DFT results

When nickel replacing germanium (Ni_Ge) in sodium orthogermanate [P1̄, no. 2] is calculated with r2SCAN with HSE06 band edges, the zero phonon line (hole capture at charge -1) is 2.67 eV, the relaxation energy (hole capture at charge -1) is 0.82 eV, the mean phonon energy (hole capture at charge -1) is 57 meV, the lower bound on the Huang Rhys factor (hole capture at charge -1) is 14.2, the classical barrier to nonradiative capture (hole capture at charge -1) is 1.05 eV and the emission peak if radiative (hole capture at charge -1) is 1.86 eV.
When a neutral vacant tungsten site (Va_W) in Ta₅W [Cmmm, no. 65] (24-atom cell, Ta-rich) is calculated with DFT (PBEsol), the defect formation energy is 3.2 eV.
When Zr₅Ni₄Al [P4/m, no. 83] is calculated with DFT (r2SCAN) (remark: metallic, and in good metals electrons carry most of the heat), the electronic thermal conductivity by Wiedemann Franz at 300 K is 9.5 W/(m K), the bulk over shear modulus is 3.12, the longitudinal sound speed is 5.35 km/s, the transverse sound speed is 2.53 km/s, the mean sound speed is 2.85 km/s, the Debye temperature is 330 K and the minimum lattice thermal conductivity is 0.88 W/(m K).
When HgMnI₃ [P1̄, no. 2] is calculated with r2SCAN+U+rVV10 shifted to the HSE06 gap, the refractive index at 589 nm (at 33° from b) is 2.14, the refractive index at 589 nm (at 60° from a) is 2.39 and the refractive index at 589 nm (at 44° from c) is 2.80.
We ran DFT (r2SCAN) on ordered Hf₀.₂₅Zr₀.₇₅W₂ [R3m, no. 160] and found that its shear modulus is 94.8 GPa, its Young's modulus is 249 GPa, its Poisson ratio is 0.32, its density is 14.4 g/cm³, its hydrostatic bulk modulus is 225 GPa and its universal anisotropy index is 0.07.
We ran DFT (r2SCAN) on RbNaMo₃O₁₀ [Pnma, no. 62] and found that its field gradient Vzz (Rb) is -1.57 ×10²¹ V/m², its field gradient's asymmetry (Rb) is 0.62, its quadrupole coupling size (Rb) is 5.05 MHz, its highest NQR line (Rb) is 2.68 MHz, its field gradient Vzz (Na) is 0.84 ×10²¹ V/m² and its field gradient's asymmetry (Na) is 0.67.
We ran r2SCAN+U on Hg2PdNpO6 [C2/m] and found that its electrons per atom (filled shells, Hg 5d) is 9.9, its band centre from the valence band top (filled shells, Hg 5d) is -5.74 eV, its electrons per atom (filled shells, Pd 4d) is 8.4, its band centre from the valence band top (filled shells, Pd 4d) is -1.97 eV, its electrons per atom (filled shells, Np 6d) is 1.7 and its band centre from the valence band top (filled shells, Np 6d) is -4.34 eV.
Experiment gives SnGeS3 (P21/c) a band gap of 2.23 eV. When SnGeS₃ [P2₁/c, no. 14] (on the r2SCAN+rVV10 structure) is calculated with DD-r2SCANH with spin-orbit coupling, the computed least direct gap is 2.57 eV.
We ran hybrid DFT (HSE06) on NbZr₂C [Cmcm, no. 63] (+1% biaxial strain in the (010) plane) and found that its lowest optical phonon at the zone centre (negative if imaginary) is 58.55 cm⁻¹.
We ran DFT (r2SCAN) on CuF3 [P6322] (at 300 K) and found that its frequency below which heat is carried (50%) is 94 cm-1 and its frequency below which heat is carried (90%) is 208 cm-1.
We ran DFT (r2SCAN) on Cu₄Au₄Sn [I4/m, no. 87] and found that its electrons per atom (filled shells, Cu 3d) is 9.8, its band centre from the Fermi level (filled shells, Cu 3d) is -2.74 eV, its electrons per atom (filled shells, Au 5d) is 9.7, its band centre from the Fermi level (filled shells, Au 5d) is -4.89 eV, its electrons per atom (filled shells, Sn 5s) is 1.7 and its band centre from the Fermi level (filled shells, Sn 5s) is -7.24 eV.
When TiMo₂S₅Se [P3m1, no. 156] is calculated with GFN1-xTB (tight binding) (remark: doubtful: it relaxed to a cell whose proportions differ from the given one's by over 8%), the computed band gap is 0.1 eV.
We ran hybrid DFT (HSE06) on CsPbSiO₃F [P6̄m2, no. 187] and found that its computed band gap is 4.6 eV.
We ran DFT (r2SCAN) on CaRh₆Ge₄ [P6̄m2, no. 187] and found that its energy of formation is -0.7 eV/atom.
We ran DFT (r2SCAN) on CaIr₃Si₂ [Imma, no. 74] and found that its bulk modulus is 195 GPa.
When In₄AsP₂Te [Cmmm, no. 65] is calculated with DFT (r2SCAN) (remark: without LO-TO splitting), the top optical phonon is 201 cm-1.
We ran DFT (r2SCAN) on Ac₂MgHfO₆ [P2₁/c, no. 14] and found that its field gradient Vzz (Hf) is -3.18 ×10²¹ V/m², its field gradient's asymmetry (Hf) is 0.87, its quadrupole coupling size (Hf) is 259 MHz and its highest NQR line (Hf) is 51.1 MHz.
When Ti₂TaPd [P4/mmm, no. 123] is calculated with DFT (r2SCAN), the elastic constant (C11) is 191 GPa, the elastic constant (C12) is 177 GPa, the elastic constant (C13) is 133 GPa, the elastic constant (C33) is 198 GPa, the elastic constant (C44) is 79.2 GPa and the elastic constant (C66) is 75.6 GPa.
We ran r2SCAN+U+rVV10 on Hg₃MoTe₂F₆ [C2/m, no. 12] and found that its mean electron mass is 0.92 m_e.
We ran r2SCAN+rVV10 on BaGa2I8 [C2/m] and found that its hole mass (along b) is 0.88 m_e, its hole mass (at 2° from c) is 2.2 m_e and its hole mass (at 2° from the normal to the bc plane) is 4.8 m_e.
When Y₂AuTe [Cmcm, no. 63] is calculated with r2SCAN+rVV10, the electrons per atom (filled shells, Te 5p) is 4.6 and the band centre from the Fermi level (filled shells, Te 5p) is -4.10 eV.
We ran DFT (r2SCAN) on NaBi₃V₂O₁₀ [P1, no. 1] and found that its computed band gap is 3.1 eV.
When ZrFe₄Ge₂ [Pnnm, no. 58] is calculated with DFT (r2SCAN), the net moment is 1.4 μB/atom.
When ordered PbSi₀.₂₅Ge₀.₇₅ [P3m1, no. 156] (on the lattice of Sn4SiGe3) is calculated with DFT (r2SCAN), the mean distance to the nearest neighbour is 2.572 Å and the mean distance from the Pb site to its 4 nearest neighbours is 2.673 Å.
When a-Hf₀.₃₃La₀.₃Al₀.₂₉Si₀.₀₈Ox is calculated with r2SCAN+rVV10 (remark: a learned potential made the glass; this method failed its lab check; its conductivities tend to be low), the Allen-Feldman thermal conductivity (600 K) is 0.870 W/(m K).
When ScAuAg [I4mm] is calculated with DFT (PBEsol), the elastic constant C13 is 86.38 GPa, the elastic constant C33 is 217.7 GPa, the elastic constant C44 is 59.59 GPa and the Poisson's ratio (Hill average) is 0.327.
When the (201) facet of β-barium fluorozirconate (top layer 4 F, then 2 F, from the bulk band edges) is calculated with hybrid DFT (HSE06), the surface electron affinity is 1.4 eV.
We ran r2SCAN+rVV10 on the (0001) facet of Mn₃SbTe₃ [P6₃/m, no. 176] (top layer Mn₃SbTe₃, then Mn₃SbTe₃) and found that its surface energy is 0.5 J/m2.
We ran r2SCAN shifted to the HSE06 gap on HoBi₂O₄Cl [P4/mmm, no. 123] and found that its refractive index at long wavelengths is 2.22, its electronic permittivity is 4.91, its refractive index at 589 nm is 2.30, its birefringence at long wavelengths is 0.080, its birefringence at 589 nm is 0.073 and its onset of direct absorption at 1 per μm is 2.92 eV.
We ran r2SCAN+rVV10 with HSE06 band edges on an InSb (110) [F4̄3m]/Ag₂O₃ (110) [Fdd2] heterostructure and found that its valence offset (film less substrate) is 1.56 eV.
We ran PET-OMat-S (machine-learned potential) on ScInGeAl [P1̄, no. 2] and found that its highest zone-centre vibration of the computed cell is 264.1 cm⁻¹.
We ran r2SCAN+rVV10 with HSE06 band edges on Zn (0001) on LiCl (001) (rock salt structure) and found that its electron barrier is 4.09 eV.